Simulation summary

According to r²SCAN+rVV10, rhombohedral CrWF6 (R-3) has a density ρ of 5.93 g/cm^3 and a cohesive energy per atom of 4.87 eV/atom.
According to r²SCAN+rVV10, monoclinic FeVF8 (C2/m) has a computed direct band gap of 2.41 eV.
According to r2SCAN, cubic Pb2LuSbO6 (Fm-3m) has a net magnetic moment μ of 0.00 Bohr magnetons per atom.
In experiments on unstrained TiN (Fm-3m), the plasma energy is 7 eV. According to r2SCAN, rock-salt titanium mononitride ((110) biaxial strain, ε = +1%) has an electronic density of states near the Fermi level (within about 0.2 eV) of 0.418 states/eV per atom, a ⟨v_F⟩ of 7.118 10⁵ m/s, a direction-averaged Drude plasma frequency of 7.759 eV, an orientationally averaged ρλ figure of merit of 6.080 10⁻¹⁶ Ω m², an elastic strain energy of 3.530 meV/atom and an average in-plane stress (tensile positive) of 5.980 GPa.
At the r2SCAN level, Rb2TlPBr6 (Fm-3m) shows a net magnetic moment μ of 0.00 Bohr magnetons per atom.
Measurements on BaBr2 (Pnma) find a volume of 33.90 Å³/atom (diffraction). At the r²SCAN+rVV10 level, fluorite-type barium dibromide (Fm-3m) shows a mean atomic volume of 37.5 Å3/atom.
According to r²SCAN+rVV10, cubic FeRuSb (F-43m) has a maximum local moment m_max of 3.09 μB, a spontaneous magnetization of 0.65 T, an unsigned degree of spin polarisation at E_F of 100 % and an energy of the lowest non-ferromagnetic order relative to the ferromagnetic state of 89 meV per magnetic atom.
At the r2SCAN level, hexagonal La5Ge3P (P6_3/mcm) shows a density ρ of 5.94 g/cm^3, a formation energy with respect to competing phases of 91 meV/atom, a cohesive energy per atom of 4.92 eV/atom and a total DOS at the Fermi energy of 0.05 per eV per atom.
According to r2SCAN, trigonal Ru2RhP2 (P-3m1) has a density ρ of 8.81 g/cm^3, a formation energy with respect to competing phases of -13 meV/atom, a cohesive energy per atom of 5.63 eV/atom and a total DOS at the Fermi energy of 0.24 per eV per atom.
At the r2SCAN level, tetragonal Mn6Au2Sn (P4/mmm) shows a mean atomic volume of 16.6 Å3/atom.
According to PBE, monoclinic CaFeO2Cl (C2/m) has a computed E_gap of 0.69 eV.
At the PBEsol level, tetragonal ordered Ga0.5Al0.5N (P4/mmm) shows a mean atomic volume of 8.9 Å3/atom.